Computed values

BiNiPt (P-3m1, No. 164) was studied in r²SCAN+rVV10, where its real part of the dielectric function at 633 nm equals -4.4 and its Im(ε) at 633 nm equals 21.
Ca2Mg2AsSe2Cl (Imm2) was studied in r²SCAN+D3(BJ), where its E$_{form}$ equals -1.7 eV/atom.
Within r²SCAN+rVV10 with HSE06 band edges, $\mathrm{Al_{Zn}}$ in AsPRb$_{2}$Zn$_{2}$ (P-6m2, No. 187) (crystallographic site 1f, x/a = 2/3, y/b = 1/3, z/c = 0.5) is found to have an ε(0/+1) − E$_{v}$ of 0.93 eV and an E$_{c}$ − ε(0/+1) of 0.25 eV.
Within PET-MAD-S 1.6 (machine-learned potential), IrSn$_{4}$ (P4/nbm, No. 125) is found to have an atomic volume of 23 A^3/atom. Measurements on IrSn4 (I41/acd) find a volume of 22.66 Å³/atom (diffraction).
AlCdO$_{4}$Sc (R3m, No. 160) was studied in PET-OMAD-S (machine-learned potential), where its lowest zone-centre optic mode frequency (negative when imaginary) equals 77.42 cm⁻¹, its isotropic average of the lattice thermal conductivity tensor at room temperature equals 6.780 W m-1 K-1, its κ$_{ph}$(300 K) perpendicular to the c axis equals 8.977 W m-1 K-1, its c-axis lattice thermal conductivity at room temperature equals 2.386 W m-1 K-1 and its average lattice thermal conductivity of the isotopically pure crystal at room temperature equals 6.858 W m-1 K-1.
BaMgMo$_{2}$O$_{8}$ (P-3m1, No. 164) was studied in r2SCAN meta-GGA, where its EFG tensor eigenvalue V$_{zz}$ for Ba equals -19.9 ×10²¹ V/m², its η$_{Q}$(Ba) equals 0.00, its magnitude of C$_{Q}$(Ba) equals 114 MHz, its highest NQR transition frequency for Ba equals 56.9 MHz, its EFG tensor eigenvalue V$_{zz}$ for Mg equals -0.46 ×10²¹ V/m² and its η$_{Q}$(Mg) equals 0.00.
Within r2SCAN meta-GGA, Gd2CoSi2 (C2/m) is found to have a Bader partial charge averaged over Gd sites of 1.35 e, a Bader partial charge averaged over Co sites of -0.56 e and a Bader partial charge averaged over Si sites of -1.07 e.
ClO$_{2}$SbZn (P2$_{1}$/m, No. 11) was studied in r²SCAN+rVV10, where its average Bader volume of Zn equals 10.3 Å^3, its average Bader volume of Sb equals 18.6 Å^3, its average Bader volume of O equals 12.8 Å^3 and its average Bader volume of Cl equals 26.1 Å^3.